Calculated properties

With r2SCANh, we obtain for CdTbCsSe3 in No. 63 (at the r2SCAN+rVV10 geometry) (remark: 4f levels left out) a calculated bandgap energy of 3.2 eV. When it is measured, the band gap is 2.6 eV (single crystal, (001) face).
Calculations on AlMg3 in No. 44 with r2SCAN yield a calculated bandgap energy of 0.0 eV.
With HSE06, we obtain for ScAgBaTe3 in No. 11 a calculated bandgap energy of 1.0 eV.
With PBEsol, we obtain for GaIn3Pt4Nb4 in No. 215 a calculated bandgap energy of 0.5 eV.
Calculations on Cs2NaNiF6 in C2/m with HSE06 yield a calculated bandgap energy of 2.9 eV.
Calculations on Ca2PtCuAs2 in P-6m2 with HSE06 yield a calculated bandgap energy of 0.0 eV.
With HSE06, we obtain for IrRa2O5 in No. 62 a calculated bandgap energy of 1.9 eV.
Calculations on NiO in No. 87 with r2SCAN yield a calculated bandgap energy of 0.0 eV. Experiment gives NiO (rocksalt (cubic), Fm-3m) a band gap of 4.3 eV.
Calculations on Ca2Rh2SiGeN2 in P21/m (2 + 2 superlattice) with HISS yield a calculated bandgap energy of 0.0 eV.
Calculations on Mo2CrInO8 in No. 164 with HSE06 yield a calculated bandgap energy of 3.5 eV.
With r2SCAN, we obtain for Al10Cu2NbTaTi2 in No. 139 a calculated bandgap energy of 0.0 eV.
With r2SCAN+D3(BJ), we obtain for Sn2PSe2 in R-3m a calculated bandgap energy of 0.0 eV.